DFT results

Formula; Method; Maximum percentage of non-O, non-H atoms lost to dissolution or gas evolution at pH 0 from −0.2 to 0.2 V [%]; Volume of oxygen-bearing solid products relative to the original volume at the maximum Pourbaix decomposition energy (pH 0, −0.2 to 0.2 V); Highest energy above the Pourbaix hull at pH 0 for potentials from −0.2 to 0.2 V [eV atom⁻¹]
marcasite-type cobalt diarsenide; a Pourbaix diagram (r2SCAN, with tabulated energies of ions and oxides); 100; 0.00; 0.47